Calculated properties

Task: estimate the HSE result for Zr6Co4Si3Ge3 [Amm2] (remark: doubtful: it includes the strain energy of another functional's geometry).
Answer: formation energy -0.7 eV atom⁻¹

Task: estimate the r²SCAN result for GaCa [I4/mmm].
Answer: formation energy -0.5 eV atom⁻¹

Q: What does r²SCAN give for B20 CoSi [P213]?
A: The formation energy is -0.5 eV atom⁻¹.
When CoSi (P213) is measured, the formation enthalpy is -94.59 kJ/mol (298 K, Knudsen effusion mass spectrometry).

Task: estimate the r²SCAN result for NdMoN3 [R-3c].
Answer: formation energy -0.9 eV atom⁻¹

Q: What does MS2 give for Cu₂LaBaGe₂ [P3̄m1] (remark: doubtful: it includes the strain energy of another functional's geometry)?
A: The formation energy is -0.5 eV atom⁻¹.

Task: estimate the r²SCAN result for Cu3TeS2 [C2/m].
Answer: formation energy -0.2 eV atom⁻¹

Q: What does r²SCAN give for InZnZr [P6₃/mmc]?
A: The formation energy is -0.2 eV atom⁻¹.

Task: estimate the PET-MAD-S 1.6 (machine-learned potential) result for Li2PbGeS4 [I-42m].
Answer: formation energy -1.0 eV atom⁻¹